First-principles data

G₀W₀@r²SCAN gives spinel MnFe₂O₄ (Fd-3m, No. 227) (start: r²SCAN) a band gap by G0W0 from r2SCAN of 1.29 eV, a least direct gap within one spin by G0W0 from r2SCAN of 1.29 eV, a splitting of the conduction edge between the spins by G0W0 from r2SCAN of 2.10 eV and a splitting of the valence edge between the spins by G0W0 from r2SCAN of 0.57 eV. In the lab, MnFe2O4 (Fd-3m) shows an optical gap of 1.5 eV (nanostructure, 6 nm, diffuse reflectance).